First-principles data

IrRhZnGa in F-43m, +3% biaxial strain in the (110) plane, other dimensions held; HSE06 hybrid DFT; computed E_gap: 0.00 eV
SnGeO4 in I-4m2; GW (G0W0 from r2SCAN); computed E_gap: 3.55 eV
Rh3Ru5 in Im-3m, No. 229, fixed Ru5Co3 cell; HISS; computed E_gap: 0.00 eV
BF5Mg in C2/c, No. 15; DD-r2SCANH; computed E_gap: 14.57 eV
Cl4CrLi2 in C2/c, No. 15; HSE06 hybrid DFT; computed E_gap: 3.36 eV
AgAuAl2Te4 in I-42m; HSE06 hybrid DFT; computed E_gap: 1.16 eV
Bi2CaO6 in P-31m, No. 162; HSE06 hybrid DFT; computed E_gap: 2.56 eV
BaGeLi2S4 in P-421m, No. 113; HSE06 hybrid DFT; computed E_gap: 0.00 eV; vs expt.: BaGeLi2S4 (I-42m): band gap = 3.66 eV (powder)
C15H9NO3 in P-1, No. 2; HSE06 hybrid DFT; computed E_gap: 3.19 eV
Mn2AlGaGe2 in Imma, no spin; AM05; computed E_gap: 0.00 eV
Nb6RhGa in Pm-3; r2SCAN meta-GGA; computed E_gap: 0.00 eV
HoNi2Si2 in I4/mmm; r2SCAN meta-GGA (remark: 4f levels left out); computed E_gap: 0.00 eV